First-principles data

t-ZrO2(101) with a monoclinic AlNbO4(001) overlayer by r2SCAN+rVV10 → work of separation 1.75 J/m², shortest distance across 2.02 Å, interface dipole 0.34 eV
tetragonal MgF2(101) with a tetragonal BaMoO4(101) overlayer by r2SCAN+rVV10 → work of separation 0.61 J/m², shortest distance across 2.14 Å, interface dipole -2.38 eV
ClF6K (space group R-3m, rhombohedral), -0.8% (11-20) biaxial strain by BLYP+D3 (remark: doubtful) → hole mass (harmonic mean over directions) 3.917 m_e
hexagonal perovskite barium nickel trioxide, -1% (0001) biaxial strain by DFT-HSE06 → lattice constant a 5.587 Å, lattice constant c 4.790 Å, density 6.257 g/cm³, mean distance to the nearest neighbour 2.046 Å, shortest distance from Ba to its first shell of neighbours 2.800 Å, longest distance from Ba to its first shell of neighbours 3.000 Å; vs measured: unstrained BaNiO3 (P63/mmc): a = 5.625, c = 4.82 Å (powder X-ray diffraction)
Y2Pt (space group Pnma), (100) surface, ending in Y over Y and Pt by DFT-r2SCAN → tensile surface stress averaged over directions 2.1 N/m
Li2MnSe4Sn (space group I-4, tetragonal), +1.5% (001) biaxial strain by DFT-PBEsol → volume 25.0 Å³ per atom
amorphous P5Se68S27 by r2SCAN+rVV10 (remark: a learned potential made the glass) → density 3.50 g/cm³
K3TlI4 (space group I4/mmm) by r2SCAN+rVV10 → nearest neighbours (K–I) 3.49 Å, nearest neighbours (Tl–I) 3.49 Å
NbPt (space group Pmma) by TM → formation energy -0.63 eV per atom
CrSCl (space group Pmmn) by PBEsol+SOC → calculated band gap 0.24 eV
AgBaPdSn2 (space group I-4m2, tetragonal) by DFT-r2SCAN → plasma frequency 4.70 eV, rms Fermi velocity 6.74 ×10⁵ m/s, resistivity times mean free path 16.2 ×10⁻¹⁶ Ω m², lowest plasma frequency 4.46 eV, highest plasma frequency 5.13 eV, resistivity times mean free path along best axis 15.6 ×10⁻¹⁶ Ω m²
AlGa3Sn4Se4 (space group Pm), on the lattice of AlGa3Sn4Te4 by DFT (LDA) → density of states within about 0.4 eV of the Fermi level 0.180 states/eV per atom
VW2 (space group P-3m1, trigonal) by DFT-PBEsol → lowest optical phonon at the zone centre (negative if imaginary) 166.0 cm⁻¹, resistivity from phonons at 300 K (in the basal plane) 4.516 μΩ cm, resistivity from phonons at 300 K (along c) 3.941 μΩ cm, electron-phonon coupling constant λ 0.185, electrons' mean free path at 300 K 20.59 nm
AuGaZn3 (space group P21, monoclinic) by DFT-r2SCAN → unscreened plasma energy of free electrons 6.79 eV, least unscreened plasma energy over polarisations 6.07 eV, lowest plasmon 13.13 eV, plasmonic quality −ε1/ε2 at 633 nm 0.66, sunlight absorbed by an opaque piece 23 %, daylight through a 10 nm film 12 %
Y2MgIr2 (space group Immm) by DFT-r2SCAN → states at Fermi level with spin-orbit coupling 0.43 per eV per atom, cohesive energy with spin-orbit coupling 5.32 eV/atom
infinite-layer SrCuO2 (space group P4/mmm), -1.2% biaxial strain in the (100) plane by DFT-r2SCAN → density of states within about 0.2 eV of the Fermi level 0.174 states/eV per atom, mean Fermi velocity 6.902 10⁵ m/s, energy relative to the unstrained cell 2.665 meV/atom, mean in-plane stress, positive in tension -2.760 GPa
Cd7Se5Te2 (space group R3m, rhombohedral) by Stillinger-Weber (force field) → lowest optical phonon at the zone centre (negative if imaginary) 26.22 cm⁻¹
CH3O3PPb (space group R-3, rhombohedral) by r2SCAN+rVV10 → electrons per atom (filled shells, C 2p) 3.6, band centre from the valence band top (filled shells, C 2p) -4.37 eV, electrons per atom (filled shells, P 3p) 1.2, band centre from the valence band top (filled shells, P 3p) -4.78 eV, electrons per atom (filled shells, O 2p) 5.0, band centre from the valence band top (filled shells, O 2p) -2.59 eV
K2V3O8 (space group P4bm) by r2SCAN+U → effective density of valence states at 300 K 3.9e+20 per cm³, distance to the next valence band of its spin 0.00 eV, distance to the valence top of the other spin 2.09 eV
SrRu2S4O2 (space group C2) by DFT-HSE06 → calculated band gap 0.00 eV
europium dihydride (space group Pnma, orthorhombic) by DFT-PBEsol → magnetic moment 2.33 μB per atom
As2Pb2Sn (space group R-3m, rhombohedral) by r2SCAN, from the Fermi surface → mean plasma frequency in r2SCAN 3.96 eV
In4Y3Zr (space group P4/mmm, tetragonal) by DFT-r2SCAN → formation energy -0.52 eV per atom
AuMn2Ti3 (space group P4/mmm, tetragonal) by DFT-r2SCAN → magnetic moment 0.00 μB per atom
monoclinic silver sulfocyanide, conduction electrons by r2SCAN + spin-orbit coupling → Seebeck coefficient at 900 K (doping 1e+18 per cm³) -732 μV/K, Seebeck coefficient at 900 K (doping 1e+19 per cm³) -534 μV/K, Seebeck coefficient at 900 K (doping 1e+20 per cm³) -338 μV/K, Seebeck coefficient at 900 K (doping 1e+21 per cm³) -163 μV/K
ordered HgTe0.5Se0.25S0.25 (space group I-42m, tetragonal) by DFT-HSE06 → calculated band gap with spin-orbit coupling 0.00 eV
ordered CaRh2Sb0.5As1.5 (space group P-4m2, tetragonal) by DFT-r2SCAN → field gradient Vzz (Ca) 0.81 ×10²¹ V/m², field gradient's asymmetry (Ca) 0.51, quadrupole coupling size (Ca) 0.796 MHz, highest NQR line (Ca) 0.166 MHz, field gradient Vzz (Sb) -20.7 ×10²¹ V/m², field gradient's asymmetry (Sb) 0.00
Ba2Ca(BO3)2 (space group C2/m) by DFT-r2SCAN → calculated band gap 4.82 eV
Ba2S3Sb (space group Immm, orthorhombic) by r2SCAN+rVV10 → band centre from the Fermi level (filled shells, S 3p) -2.61 eV
CaHfNa2Te4 (space group P2/m, monoclinic), -2.4% (001) biaxial strain by DFT-PBEsol → lowest optical phonon at the zone centre (negative if imaginary) 47.85 cm⁻¹
chalcopyrite AgAlS2 (space group I-42d), Mg on Al's site, in the growth that favours it most by r2SCAN with HSE06 band edges → formation energy with Fermi level at valence band top (charge 0) 1.39 eV, formation energy with Fermi level at valence band top (charge -1) 1.69 eV
MgSnSr (space group P4/nmm, tetragonal) by DFT-HSE06 → calculated band gap with spin-orbit coupling 0.00 eV